Calculated properties

formula & space group & case & observed & theory & remark & result \\
\hline
(010)-oriented Ni$_3$Ca$_2$ surface & Cmce & top layer Ca, then Ni & - & r2SCAN & - & displacement of surface calcium atoms away from the middle of the slab 0.02 Å \\
ZnCdMg$_2$O$_4$ & I$\bar{4}$2m & T = 600 K & - & r2SCAN & - & lattice thermal conductivity (κ$_l$) along [100] 12 W/mK; b-direction phonon thermal conductivity k$_{ph}$ 12 W/mK; c-axis lattice thermal conductivity 6.3 W/mK \\
double perovskite RuLa$_2$LiO$_6$ & - & - & - & r2SCAN & - & F$_{vib}$(50 K) 60 meV atom⁻¹; F$_{vib}$(100 K) 58 meV atom⁻¹; F$_{vib}$(200 K) 48 meV atom⁻¹; F$_{vib}$(298 K) 29 meV atom⁻¹; F$_{vib}$(600 K) -64 meV atom⁻¹; F$_{vib}$(1000 K) -243 meV atom⁻¹ \\
Mg$_2$Be$_3$(PO$_4$)$_3$(OH)·6H$_2$O & P6$_3$ & - & - & r2SCAN shifted to the HSE06 gap & - & optical absorption edge at 1 μm⁻¹ (direct transitions only) 8.33 eV; calculated absorption onset relative to the band gap 0.90 eV; optical absorption edge at 10 μm⁻¹ (direct transitions only) 9.00 eV; coefficient of direct absorption for 589 nm light 0.00 per μm; photovoltaic efficiency limit of a 0.5 μm film from direct optical transitions 0.0 % \\
(01$\bar{1}$2)-oriented Au$_3$Rb$_3$Sb$_2$ surface & R$\bar{3}$m & top layer a half-occupied layer of RbAu, then Rb & - & r2SCAN+rVV10 & - & WF 2.54 eV \\
Pt$_6$YSb & P4/mmm & - & - & r2SCAN & - & V/N 16.9 Å3/atom \\
CuBi & Pmma & - & - & r2SCAN+rVV10 & - & E$_{exf}$ per unit area 29.8 meV/Å^2; energy of exfoliation 80 meV atom⁻¹; monolayer DOS at E$_F$ 0.28 per eV per atom; single-layer work function Φ 3.91 eV; layer thickness z$_{max}$ − z$_{min}$ from atomic coordinates 4.94 Å \\
Ba2PbSrO4 & Cmmm & - & - & HISS & doubtful: the cell and its end members may not have kept one structure & alloy formation enthalpy from the Cmmm parent compounds Ba$_3$SrO$_4$ and Pb$_3$SrO$_4$ 4.023 meV atom⁻¹ \\
Al$_9$Ni$_3$Mg & C2/m & - & - & r2SCAN & - & electronic density of states at the Fermi level N(E$_F$) 0.26 per eV per atom \\
In$_2$SiS$_3$ & P$\bar{1}$ & - & - & r2SCAN+rVV10 & - & mean on-site force constant Φ$_{ii}$ of In 28 N/m; mean on-site force constant Φ$_{ii}$ of Si 300 N/m; mean on-site force constant Φ$_{ii}$ of S 134 N/m \\
Na2BeGeS4 & I-4 & - & - & r2SCAN shifted to the HSE06 gap & - & refractive index in the long-wavelength limit 2.14; optical dielectric constant 4.58; refractive index at 589 nm 2.23; optical birefringence (λ → ∞) 0.056; refractive-index anisotropy at 589 nm 0.057; Abbe value 19 \\
Ni2SiO5 & C2/m & - & - & r2SCAN+U & - & V/N 11.7 Å3/atom \\
Ca$_3$AsP & P2$_1$/c & - & - & HSE06 with spin–orbit coupling & - & intrinsic σ/τ at 900 K 0.00058 ×10¹⁸ per Ω m s \\
Sc$_3$C$_2$F & Immm & - & - & r2SCAN & - & electronic density of states at the Fermi level N(E$_F$) 0.024 per eV per atom \\
SnHfSe$_4$ & C2/m & constrained to the HfSnS$_4$ lattice & - & r2SCAN+D3(BJ) & without LO-TO splitting & ω$_{max}$(Γ) 256 cm^-1 \\
InAu$_3$Sb & P$\bar{6}$m2 & - & - & MACE-MPA-0 (machine-learned potential) & - & lowest zone-center optical phonon frequency (negative if imaginary) -32.48 cm^-1 \\
C15 Ni$_2$Zr & - & neutral point defect V$_{\mathrm{Ni}}$, Ni-rich conditions & - & r2SCAN & - & defect formation enthalpy ΔH$_f$ 2.57 eV \\
Fe$_3$PuB$_4$O$_{12}$ & C2 & - & - & r2SCAN+U shifted to the HSE06 gap & - & refractive index at 589 nm for light polarized at 3° to a 1.97; refractive index at 589 nm for light polarized along b 2.14; refractive index at 589 nm nearly normal to the ab plane 2.14 \\
Ga$_5$Zn$_7$ & C2/m & - & - & r2SCAN & - & absorptive part of the interband relative permittivity at 3 eV 8.6; absorptive part of the interband relative permittivity at 5 eV 1.4 \\
NiPS$_3$ & C2/m & - & ordered moment = 1.05 μB (monoclinic layered honeycomb, for Ni, quoted from earlier experiment) & RPBE & it relaxed far from the starting structure & local spin moment on Ni 1.22 Bohr magnetons \\
SiO2 & C2221 & interstitial Cu, in the growth that favours it most & - & r2SCAN with HSE06 band edges & - & defect formation energy at the valence band maximum (q = +2) -2.65 eV; defect formation energy at the valence band maximum (q = +1) -1.58 eV; defect formation energy at the valence band maximum (q = 0) 3.80 eV; defect formation energy at the valence band maximum (q = -1) 9.83 eV \\
BiInS3 & P21/m & -1.6% biaxial strain in the (010) plane & BiInS3 (Pnma): band gap = 1.3 eV (film, 500 nm, optical absorption) & DD-RSH-CAM & - & calculated energy band gap 1.99 eV \\
Sr$_2$GeSbAs & P2$_1$/m & - & - & r2SCAN+rVV10 & - & ρλ product along the least favorable axis 730 ×10⁻¹⁶ Ω m² \\
(10$\bar{1}$)-oriented Bi$_5$Sn$_2$In$_5$ surface & C2/m & - & - & RPBE & - & WF 3.85 eV \\
Al$_3$RhZr$_3$ & Cmcm & - & - & r2SCAN & - & free-carrier plasma frequency 3.64 eV; v$_F$,rms 3.71 ×10⁵ m/s; resistivity–mean free path product (ρλ) 15.7 ×10⁻¹⁶ Ω m²; smallest intraband plasma frequency 2.33 eV; largest principal plasma frequency 5.27 eV; ρ × λ (best axis) 7.87 ×10⁻¹⁶ Ω m² \\
NdAg2Si2 & I4/mmm, No. 139 & - & - & linear response in r2SCAN & - & r2SCAN electron-phonon coupling constant λ including any spin-orbit correction 0.22 \\
Mo$_2$W & Fmmm & - & - & HSE06 & - & calculated energy band gap 0.00 eV \\
LaHBrF & R-3m & - & - & r2SCAN+rVV10 & - & electric field gradient V$_{zz}$ at La 5.11 ×10²¹ V/m²; electric field gradient asymmetry η at the lanthanum nucleus 0.00; absolute value of the nuclear quadrupole coupling constant of lanthanum 25.4 MHz; highest NQR transition frequency for La 5.45 MHz; electric field gradient V$_{zz}$ at H -0.42 ×10²¹ V/m²; electric field gradient asymmetry η at the hydrogen nucleus 0.00 \\
MnYO$_3$ & P6$_3$cm & T = 600 K & - & r2SCAN+U & - & median mean free path (MFP) of heat-conducting phonons 36 nm; median v$_g$ of heat-carrying phonons 3.9 km s⁻¹; thermal-conductivity-weighted median phonon lifetime 9.9 ps \\
Ga$_2$Rh$_2$SrB & P4/mmm & - & - & r2SCAN & - & site-resolved magnetic moment (Rh) 0.13 Bohr magnetons \\
Sc$_{10}$Ge$_6$C & P$\bar{3}$1m & - & - & r2SCAN & - & free-carrier plasma frequency 1.85 eV; v$_F$,rms 2.14 ×10⁵ m/s; resistivity–mean free path product (ρλ) 34.0 ×10⁻¹⁶ Ω m²; smallest intraband plasma frequency 1.64 eV; largest principal plasma frequency 2.21 eV; ρ × λ (best axis) 23.0 ×10⁻¹⁶ Ω m² \\
Zr$_4$CN & Imma & - & - & r2SCAN & - & modulus of rigidity 53.8 GPa; tensile modulus 143 GPa; Poisson's ratio 0.33; mass density 6.43 g/cm3; bulk modulus −V(∂P/∂V) 139 GPa; universal anisotropy index (5G_V/G$_R$ + K$_V$/K$_R$ − 6) 3.5 \\